DFT results

- Mn3B4 (Immm): r2SCAN volume V at T = 300 K 8.24 Å³ per atom, density at 300 K 5.99 g/cc, B<sub>static</sub> 232 GPa, K(T = 0 K) 223 GPa, K(T = 300 K) 220 GPa, isobaric heat capacity at 300 K 121.8 J/(mol K) [measured: volume 8.24 Å³/atom (diffraction), density 5.99 g/cm³ (X-ray density)]
- hexagonal C1 Cr1 Ga1 V1 (P-6m2): r2SCAN energy above hull (E<sub>hull</sub>) 25 meV per atom, cohesive energy 4.99 eV atom⁻¹, DOS at E<sub>F</sub> 0.47 per eV per atom, γ<sub>bare</sub> 4.48 mJ/(mol K²), density 6.60 g/cc
- tetragonal Fe2 Si2 Y1 (I4/mmm): r2SCAN energy above hull (E<sub>hull</sub>) 0.0 meV per atom, cohesive energy 5.14 eV atom⁻¹, DOS at E<sub>F</sub> 0.27 per eV per atom, γ<sub>bare</sub> 3.15 mJ/(mol K²), density 5.47 g/cc
- tetragonal Ag3 Ba2 Mg1 Sn4 (P-4m2): r2SCAN energy above hull (E<sub>hull</sub>) 21 meV per atom, cohesive energy 3.20 eV atom⁻¹, DOS at E<sub>F</sub> 0.41 per eV per atom, γ<sub>bare</sub> 9.6 mJ/(mol K²), density 6.67 g/cc, formation energy per atom including spin-orbit coupling -0.454 eV atom⁻¹
- orthorhombic Mo1 S8 V2 W1 (Pmm2): PBEsol+DMFT Sommerfeld constant 15.64 mJ/(mol K²)
- monoclinic Al11 Ba1 Rh1 (C2/m): r2SCAN energy above hull (E<sub>hull</sub>) 77 meV per atom, cohesive energy 3.87 eV atom⁻¹, DOS at E<sub>F</sub> 0.35 per eV per atom, γ<sub>bare</sub> 10.8 mJ/(mol K²), density 3.84 g/cc
- cubic Co2 Mg1 Zr1 (Fm-3m): PBEsol+DMFT Sommerfeld constant 4.192 mJ/(mol K²)
- tetragonal Mg1 Rh4 Sc5 (P4/mmm): r2SCAN energy above hull (E<sub>hull</sub>) 2 meV per atom, cohesive energy 5.23 eV atom⁻¹, DOS at E<sub>F</sub> 0.39 per eV per atom, γ<sub>bare</sub> 9.3 mJ/(mol K²), density 6.12 g/cc
- Heusler Ru<sub>2</sub>VGa: r2SCAN energy above hull (E<sub>hull</sub>) 0.0 meV per atom, cohesive energy 5.58 eV atom⁻¹, DOS at E<sub>F</sub> 0.13 per eV per atom, γ<sub>bare</sub> 1.24 mJ/(mol K²), density 10.06 g/cc
- Ti2NbAl5 (I4/mmm): r2SCAN lowest q = 0 optical phonon frequency ν<sub>opt</sub> (minus sign if imaginary) 160.8 cm-1, average linear thermal expansion coefficient at 300 K 8.990 ×10⁻⁶ K⁻¹, average Grüneisen parameter at 300 K 1.475, constant-pressure heat capacity (Cp) at 300 K 180.64 J/(mol K), S(298.15 K) 185.20 J/(mol K)
- monoclinic As2 Ba2 O1 Zn2 (C2/m): r2SCAN vibrational entropy at 50 K 35.7 J/(mol K), vibrational entropy at 100 K 102.2 J/(mol K), vibrational entropy at 200 K 200.2 J/(mol K), vibrational entropy at 298 K 264.6 J/(mol K), vibrational entropy at 600 K 383.6 J/(mol K), vibrational entropy at 1000 K 471.8 J/(mol K)
- 57HfO<sub>2</sub>-35SiO<sub>2</sub>-8SrO glass (mol%): r2SCAN+rVV10 (remark: a learned potential made the glass) vibrational entropy S<sub>vib</sub> at 300 K 2.24 k_B per atom, ZPVE 79.5 meV per atom
- 62.8In<sub>2</sub>O<sub>3</sub>-14.2Ga<sub>2</sub>O<sub>3</sub>-23MgO glass (mol%): r2SCAN+rVV10 (remark: a learned potential made the glass) vibrational entropy S<sub>vib</sub> at 300 K 2.57 k_B per atom, ZPVE 62.5 meV per atom
- Ge<sub>29</sub>As<sub>12</sub>Te<sub>59</sub> glass: r2SCAN+rVV10 (remark: a learned potential made the glass) vibrational entropy S<sub>vib</sub> at 300 K 5.53 k_B per atom, ZPVE 21.3 meV per atom
- orthorhombic Ca3 Ir2 Si3 (Pnma): r2SCAN energy above hull (E<sub>hull</sub>) 31 meV per atom, cohesive energy 5.13 eV atom⁻¹, DOS at E<sub>F</sub> 0.54 per eV per atom, γ<sub>bare</sub> 10.08 mJ/(mol K²), density 6.00 g/cc, formation energy per atom including spin-orbit coupling -0.809 eV atom⁻¹
- tetragonal Ti3 Zn5 (I4/mmm): r2SCAN energy above hull (E<sub>hull</sub>) 79 meV per atom, cohesive energy 2.88 eV atom⁻¹, DOS at E<sub>F</sub> 0.40 per eV per atom, γ<sub>bare</sub> 7.52 mJ/(mol K²), density 6.51 g/cc
- tetragonal Cu3 Mg4 (I4/mmm): r2SCAN energy above hull (E<sub>hull</sub>) 68 meV per atom, cohesive energy 2.68 eV atom⁻¹, DOS at E<sub>F</sub> 0.28 per eV per atom, γ<sub>bare</sub> 4.62 mJ/(mol K²), density 4.12 g/cc
- tetragonal La1 Mg1 Si1 (P4/nmm): r2SCAN energy above hull (E<sub>hull</sub>) 26 meV per atom, cohesive energy 4.01 eV atom⁻¹, DOS at E<sub>F</sub> 0.28 per eV per atom, γ<sub>bare</sub> 1.98 mJ/(mol K²), density 4.34 g/cc
- trigonal Te6 Ti2 Zr1 (P-31m): r2SCAN+rVV10 energy above hull (E<sub>hull</sub>) 13 meV per atom, cohesive energy 4.32 eV atom⁻¹, DOS at E<sub>F</sub> 0.37 per eV per atom, γ<sub>bare</sub> 7.83 mJ/(mol K²), density 6.16 g/cc, formation energy per atom including spin-orbit coupling -0.889 eV atom⁻¹
- tetragonal Ga7 La2 Pt1 (P-4m2): r2SCAN energy above hull (E<sub>hull</sub>) 53 meV per atom, cohesive energy 4.05 eV atom⁻¹, DOS at E<sub>F</sub> 0.37 per eV per atom, γ<sub>bare</sub> 8.8 mJ/(mol K²), density 7.98 g/cc, formation energy per atom including spin-orbit coupling -0.708 eV atom⁻¹
- hexagonal O3 Pb1 Rh1 (P6<sub>3</sub>/mmc): PBEsol+DMFT Sommerfeld constant 11.120 mJ/(mol K²)
- monoclinic Co1 Ni1 Pd1 (C2/m): PBEsol+DMFT Sommerfeld constant 87.78 mJ/(mol K²)
- cubic As3 Sc4 Se1 (Pm-3m): r2SCAN lowest q = 0 optical phonon frequency ν<sub>opt</sub> (minus sign if imaginary) 104.2 cm-1, average linear thermal expansion coefficient at 300 K 10.89 ×10⁻⁶ K⁻¹, average Grüneisen parameter at 300 K 1.593, constant-pressure heat capacity (Cp) at 300 K 190.80 J/(mol K), S(298.15 K) 240.24 J/(mol K)
- hexagonal C3 Sr1 (P6<sub>3</sub>/mmc): PET-MAD, harmonic, on a structure that the potential relaxed and DFT didn't upper edge divided by lower edge of the lowest-frequency gap in the phonon spectrum computed with a machine-learning force field (1 without a gap) 1.28, MLIP zero-point energy E<sub>ZPE</sub> 105.4 meV per atom, S<sub>vib</sub> (298 K, MLIP) 67.2 J/(mol K)
- orthorhombic Ga1 Ge1 Y2 (Amm2): r2SCAN energy above hull (E<sub>hull</sub>) 0.0 meV per atom, cohesive energy 4.66 eV atom⁻¹, DOS at E<sub>F</sub> 0.35 per eV per atom, γ<sub>bare</sub> 3.28 mJ/(mol K²), density 5.73 g/cc
- monoclinic Al10 Ba3 O20 Ti1 (C2/m): r2SCAN isochoric heat capacity C<sub>V</sub> at T = 50 K 78 J/(mol K), isochoric heat capacity C<sub>V</sub> at T = 100 K 211 J/(mol K), isochoric heat capacity C<sub>V</sub> at T = 200 K 439 J/(mol K), isochoric heat capacity C<sub>V</sub> at T = 298 K 585 J/(mol K), isochoric heat capacity C<sub>V</sub> at T = 600 K 758 J/(mol K), isochoric heat capacity C<sub>V</sub> at T = 1000 K 813 J/(mol K)
- GdY3Ni4 (Pm): r2SCAN energy above hull (E<sub>hull</sub>) 3 meV per atom, cohesive energy 4.73 eV atom⁻¹, DOS at E<sub>F</sub> 0.70 per eV per atom, γ<sub>bare</sub> 13.12 mJ/(mol K²), density 6.79 g/cc
- orthorhombic B4 Nb3 (Immm): r2SCAN vibrational entropy at 50 K 2.1 J/(mol K), vibrational entropy at 100 K 15.4 J/(mol K), vibrational entropy at 200 K 57.4 J/(mol K), vibrational entropy at 298 K 99.4 J/(mol K), vibrational entropy at 600 K 198.8 J/(mol K), vibrational entropy at 1000 K 282.1 J/(mol K)
- orthorhombic Cd2 S3 Zn1 (Imm2): r2SCAN vibrational entropy at 50 K 32.4 J/(mol K), vibrational entropy at 100 K 78.0 J/(mol K), vibrational entropy at 200 K 152.4 J/(mol K), vibrational entropy at 298 K 205.2 J/(mol K), vibrational entropy at 600 K 305.4 J/(mol K), vibrational entropy at 1000 K 381.0 J/(mol K)
- tetragonal La3 N6 Ta2 (I4/mmm): r2SCAN specific heat c at T = 300 K 0.265 kJ/(kg K), electronic contribution to the heat capacity 1 J/(mol K)
- orthorhombic Ni1 Pd1 Se1 (Pnma): r2SCAN energy above hull (E<sub>hull</sub>) 71 meV per atom, cohesive energy 3.95 eV atom⁻¹, DOS at E<sub>F</sub> 0.56 per eV per atom, γ<sub>bare</sub> 3.96 mJ/(mol K²), density 9.18 g/cc
- orthorhombic Ba1 Ge2 Pd1 (Cmcm): r2SCAN energy above hull (E<sub>hull</sub>) 39 meV per atom, cohesive energy 4.12 eV atom⁻¹, DOS at E<sub>F</sub> 0.57 per eV per atom, γ<sub>bare</sub> 5.40 mJ/(mol K²), density 6.85 g/cc